Calculated properties

Pd5Bi [Cmme], +1.5% uniaxial strain along [100] by r²SCAN => cell length a 5.817 angstrom, unit-cell parameter b 7.812 angstrom, lattice parameter c 8.675 angstrom, density 12.48 g/cc, mean nearest-neighbour (NN) spacing 2.801 angstrom, minimum distance from Pd to its nearest neighbors 2.782 angstrom
AgBi2S3F [P2_1/m, monoclinic] by r²SCAN => E(VB) − E(VB−1) 0.00 eV
CS2 (carbon disulfide) [Cmce, orthorhombic], biaxial ε∥ = -1.6%, (001) plane by rVV10 => threshold energy for strong absorption (10 per micrometer) 2.890 eV, reflectance at 589 nm 21.74 %, refractive index at a wavelength of 589 nm 2.747, extinction coefficient κ (λ = 589 nm) 0.000, refractive index at a wavelength of 193 nm 1.753, extinction coefficient κ (λ = 193 nm) 0.270
AlSb [F-43m] by RPBE (remark: without LO-TO splitting) => highest phonon wavenumber at q = 0 (without LO–TO splitting) 299 1/cm; vs measured: highest zone-centre phonon 319 cm⁻¹ (infrared reststrahlen reflectivity)